Ca11C2N10 (space group P42/mnm, No. 136) / r2SCAN (remark: without LO-TO splitting) / highest optical phonon frequency at Γ: 2090 cm⁻¹ [measured: highest zone-centre phonon = 2008 cm⁻¹ (powder, IR absorption)]
MgBi (space group C2/m) / r2SCAN+rVV10 / imaginary part of the interband dielectric function at 3 eV: 25 / imaginary part of the interband dielectric function at 5 eV: 6.3
copper mercury tin telluride Cu2HgSnTe4 (space group I-42m, No. 121), Ca atom occupying a Cu lattice site, site fraction 1/8 / r2SCAN / substitution energy E_sub: -2.2 eV
Ca6RhAg2 (space group P-62m) / r2SCAN / incompressibility: 35 GPa